First-principles data

| formula | space group | case | theory | remark | result | experiment |
|---|---|---|---|---|---|---|
| ordered MoSe0.5S1.5 | P3m1, no. 156 | neutral missing sulfur atom (VS) | HSE06+D3 | - | vacancy-induced Δμ_tot 0.00 μ_B | - |
| Ce2Rh3Sn5 | Cmc21, no. 36 | - | r2SCAN | - | calculated band gap including spin-orbit coupling 0.00 eV | - |
| CuAlTeSe | Cc, no. 9 | - | r²SCAN+rVV10 | - | ρ 5.12 g/cc; energy above the convex hull of competing phases 15 meV atom⁻¹; cohesive energy per atom 3.82 eV per atom | - |
| RaPb2P2 | R-3m, no. 166 | - | r²SCAN+rVV10 | - | V/N 30.9 Å^3/atom | - |
| Ti3Ru2Pt | P4/mmm, no. 123 | - | HISS | - | calculated band gap E_g 0.00 eV | - |
| La2Rh5Sb2 | P4/mmm, no. 123 | - | r2SCAN | - | partial DOS of La 5d states at E_F per eV and La atom 0.32; partial DOS of La 4f states at E_F per eV and La atom 0.047; partial DOS of Rh 4d states at E_F per eV and Rh atom 0.37; partial DOS of Sb 5s states at E_F per eV and Sb atom 0.032; partial DOS of Sb 5p states at E_F per eV and Sb atom 0.23 | - |
| La4Ni2Ag5 | P2/m, no. 10 | - | r2SCAN | - | interband ε_2 at 0.5 eV 76; interband ε_2 at 0.75 eV 43; interband ε_2 at 1 eV 34; interband ε_2 at 1.25 eV 26; interband ε_2 at 1.5 eV 21; interband ε_2 at 2 eV 15 | - |
| BeZnTe2 | P-4m2, no. 115 | - | r²SCAN+D4 | doubtful: it includes the strain energy of another functional's geometry | ΔH_f -0.50 eV per atom | - |
| InAsS4 | I-4 | Mo on As's site | r²SCAN+rVV10 with HSE06 band edges | - | ZPL of the conduction-band-to-defect transition (initial charge state +1) 1.52 eV; lattice reorganization energy λ (e⁻ capture, initial q = +1) 0.29 eV; mean phonon energy ħω for electron capture at q = +1 32 meV; lower-bound estimate of the Huang–Rhys parameter S for electron trapping in charge state +1 9.1; classical energy barrier to non-radiative electron capture by the defect in charge state +1 1.28 eV; free-to-bound emission peak (radiative electron capture, initial q = +1) 1.23 eV | - |
| Tl3Bi2UTe6 | C2/m | - | r²SCAN+rVV10 | - | largest local spin moment inside an integration sphere 2.79 μ_B | - |
| Hf4ZrN5 | I4/m, no. 87 | - | r²SCAN with the coupling to phonons | - | electronic specific heat coefficient γ calculated with r2SCAN 12.95 mJ/(mol K²) | - |
| NbCo2 | I4/mmm | - | r²SCAN+D3 | - | B_0 202 GPa | - |
| KTaN2 | I-42d, no. 122 | - | HSE06 | - | calculated maximum gap around the Fermi energy 3.684 eV; calculated occupied-unoccupied gap 3.684 eV | KTaN2 (Pbca): band gap 2.5 eV (powder, diffuse reflectance) |
| V3W | Immm | - | PET-OMat-S (machine-learned potential) | - | ΔH_f -0.04 eV per atom | - |
| MnCo2Ga4 | P4/mmm, no. 123 | (112) face | r2SCAN | on (112), next to Co and Ga | r2SCAN energy of H2 fragments coadsorbed on neighboring sites -0.78 eV | - |
| MnCrO4 | P2/c, no. 13 | - | r²SCAN+U | - | ρ × λ (worst axis) 479 ×10⁻¹⁶ Ω m²; spin polarisation of the current 100 % | - |
| BaNp(PO4)2 | C2/c, no. 15 | - | r2SCAN | - | Pugh's ratio B/G 2.56; longitudinal sound velocity 4.46 km s⁻¹; v_t 2.26 km s⁻¹; mean sound speed 2.54 km s⁻¹; Debye temp. 320 K; κ_min 0.90 W/(m·K) | - |
| La2Ru3Ge5 | Ibam, no. 72 | - | r2SCAN | - | mean interband ε″ (800–2500 nm) 29 | - |
| rutile TiO2 | P42/mnm, no. 136 | substitutional fluorine on the oxygen site complexed with a missing oxygen atom (FO–VO) | HSE06 | sensitive to the host's soft mode; F_O–v_O(+3) may not be converged; shallow levels aren't counted | max. stable charge state 3 e | - |
| TiTaWC3 | P3m1 | - | r2SCAN | - | shear modulus 218 GPa; Young modulus 535 GPa | - |
| Rh2GaAs | P21/c, no. 14 | - | r2SCAN | - | gallium electric field gradient (V_zz) -4.63 ×10²¹ V/m²; Ga quadrupolar asymmetry parameter η_Q 0.62; absolute value of the nuclear quadrupole coupling constant of gallium 19.1 MHz; highest-frequency Ga NQR line 10.2 MHz; arsenic electric field gradient (V_zz) -8.07 ×10²¹ V/m²; As quadrupolar asymmetry parameter η_Q 0.67 | - |
| V2MnFe | P4/mmm, no. 123 | - | r²SCAN + spin-orbit coupling | - | MCA constant 0.043 MJ/m³; MAE 0.0036 meV per magnetic atom; anisotropy field 0.47 T; hardness parameter κ 1.02; theoretical maximum energy product 10 kJ/m³; spin part of the magnetisation 0.23 T | - |
| Sr3In3Sn2 | Cmcm, no. 63 | - | r2SCAN | - | average QTAIM atomic volume of Sr 22.3 Å^3; average QTAIM atomic volume of In 36.4 Å^3; average QTAIM atomic volume of Sn 38.4 Å^3 | - |
| CoMn2Fe3(PO4)6 | P1, no. 1 | - | r²SCAN+U | - | E above hull 60 meV atom⁻¹; ρ 3.51 g/cc | - |